With linear response in r2SCAN, we obtain for AlLa₃ (#221) a r2SCAN electron-phonon coupling strength of 2.99. As measured, AlLa3 (Pm-3m) has an electron–phonon coupling constant of 0.88 (single crystal, by McMillan's formula, McMillan equation).

With linear response in r2SCAN, we obtain for PbTlSc₄Y₂C₂ (#139) a r2SCAN electron-phonon coupling strength of 0.14.

Calculations on Ni₂LiSi (#225) with linear response in r2SCAN yield a r2SCAN electron-phonon coupling strength of 0.28.

Calculations on BeRu₂Si (#225) with linear response in r2SCAN yield a r2SCAN electron-phonon coupling strength of 0.45.